SnSiO4 (space group F-43m) by r²SCAN (remark: doubtful) -> hole eff. mass (directional harmonic avg.) 2.573 m0
Ni4FeO5 (space group C2/m) by r2SCAN+U -> theoretical density 6.58 g/cc, energy relative to the most stable decomposition products 32 meV atom⁻¹
K2NbOBr5 (space group Imm2) by r2SCAN+rVV10, at 0 K, by one route -> spontaneous polarisation 15.4 μC cm⁻²
Li2InBTe4 (space group I-4) by r²SCAN -> theoretical band gap 2.04 eV
K5Fe2P4 (space group C2) by r²SCAN -> theoretical density 2.29 g/cc, cohesive energy of the solid 2.89 eV/atom
MnZnGe (space group P4/nmm) by r²SCAN (remark: the magnetic order is undecided) -> largest atom-resolved magnetic moment 3.40 Bohr magnetons, saturation magnetisation μ_0M_s 0.80 T, absolute spin polarisation at the Fermi level 7 %, ferromagnetic stabilization energy relative to the lowest competing magnetic order 0.0 meV per magnetic atom
TiS2 (space group P6_3/mmc), ultrathin sheet, 3 ML by LDA -> energy of cleavage 0.35 J/m2
Ta2NbC3 (space group Immm) by PET-MAD-S 1.6 (machine-learned potential) -> volume 11.2 Å³ per atom
RbAlS2 (space group C2) by r2SCAN+rVV10 -> net magnetic moment μ 0.00 μB per atom
Zr3Ga (space group I-4) by r²SCAN -> theoretical density 6.66 g/cc, cohesive energy of the solid 5.34 eV/atom, electronic density of states at the Fermi level N(EF) 0.971 per eV per atom
CaAlSiH (space group P3m1) by GGA-PBE -> volume 17.5 Å³ per atom
monoclinic Li2CO3 by HSE06+D3 -> theoretical band gap 7.27 eV; vs experiment: optical gap 7.5 eV (roughly, between 7.1 and 7.6 eV by the onset's assumed shape, at 295 K, by reflection electron energy loss spectroscopy)
Ni3Al3Si4 (space group Im-3m) by GGA-PBE -> formation energy per atom -0.37 eV/atom
KReCl6 (space group P4_2/m) by GGA-PBE -> net magnetic moment μ 0.25 μB per atom
Cs5MnSe4 (space group I-4) by GGA-PBE -> theoretical band gap 0.00 eV
LiAlS2 (space group I-42d) by G0W0 from r2SCAN, before the exciton -> one-shot GW bandgap before subtracting the exciton binding energy 5.55 eV
InAl2N3 (space group P3m1) by PET-OMat-S (machine-learned potential) -> lattice thermal conductivity (κxx + κyy + κzz)/3 at 300 K 70.36 W m⁻¹ K⁻¹, lattice thermal conductivity perpendicular to the c axis at 300 K 85.99 W m⁻¹ K⁻¹, c-axis component of the lattice thermal conductivity tensor at 300 K 39.11 W m⁻¹ K⁻¹, isotropic average of the lattice thermal conductivity tensor at 300 K in the absence of isotopic disorder 70.81 W m⁻¹ K⁻¹
Ac3I (space group P-6m2) by r²SCAN -> volume 44.1 Å³ per atom
ZnTe, +3% biaxial strain parallel to (001) by PET-OMAD-S (machine-learned potential) -> volume 28.7 Å³ per atom; vs experiment: unstrained ZnTe (F-43m): volume 28.22 Å³/atom (diffraction)
B2 CoAl (space group Pm-3m) by optB86b-vdW -> DOS within ~0.2 eV of EF 0.434 states/eV per atom, mean Fermi velocity ⟨vF⟩ 3.149 10⁵ m/s, unscreened plasma energy averaged over polarisation directions 3.993 eV, direction-averaged resistivity scaling figure of merit (ρ0λ) 17.22 10⁻¹⁶ Ω m²
MgZn(CN2)2 (space group C2/m) by HSE -> theoretical smallest direct band-gap energy Eg,dir 4.40 eV, energy relative to the most stable decomposition products 42 meV atom⁻¹
Ti2NbAl5 (space group P4/mmm) by RPBE -> DOS within ~0.2 eV of EF 0.494 states/eV per atom
ScHfN2 (space group Fd-3m) by r2SCAN, for the best-conducting or the mean polarisation -> first plasmon energy Ep (best-conducting or mean polarisation) 2.52 eV
Co2BeSi (space group Fm-3m) by a learned potential, Reuss's bound at 300 K, on a structure that the potential relaxed and DFT didn't -> Reuss-averaged bulk modulus BR at 300 K (ML potential) 219 GPa
TiMoN (space group I4_1md) by r²SCAN -> volume 12.0 Å³ per atom
InGa2N3 (space group R3), -2.4% biaxial strain parallel to (0001) by rev-vdW-DF2 -> theoretical band gap 0.63 eV
RuMo2Se4 (space group P-1), no spin by r²SCAN -> theoretical density 6.64 g/cc, cohesive energy of the solid 4.63 eV/atom
SbSBr (space group Pnma) by HSE06+D3 -> volume 25.2 Å³ per atom; vs experiment: volume 26.01 Å³/atom (diffraction)
TiRuPtSi2 (space group I-4m2), fixed ZrRuPtSi2 cell by PET-OMat-S (machine-learned potential) -> lowest zone-center optical phonon frequency (negative if imaginary) 45.30 1/cm
Ti3WC4 (space group R-3m) by GGA-PBEsol -> ω_log 26.5 meV, λL (clean limit) 57 nm, clean-limit coherence length 106 nm, superconducting gap anisotropy on the Fermi surface 71 %, twice the first moment of the Eliashberg function α²F(ω) 1120 meV²
Mn2GeO5 (space group Pmmn) by r2SCAN+U+rVV10 -> largest atom-resolved magnetic moment 3.24 Bohr magnetons, saturation magnetisation μ_0M_s 0.00 T, ferromagnetic stabilization energy relative to the lowest competing magnetic order -17 meV per magnetic atom
Hg(OH)F (space group Pmn2_1) by r2SCAN+rVV10 -> maximum thickness-mode coupling k_t² for longitudinal bulk acoustic waves 0.8 %, highest longitudinal piezoelectric charge constant 9.0 pC/N, highest longitudinal piezoelectric stress constant 0.28 C m⁻², largest thin-film transverse piezoelectric coefficient e31,f 0.45 C m⁻², g33,max 67.7 mV m/N, maximum piezoelectric energy-harvesting FOM (e31,f)²/(ε_0ε_r) 1.6 GPa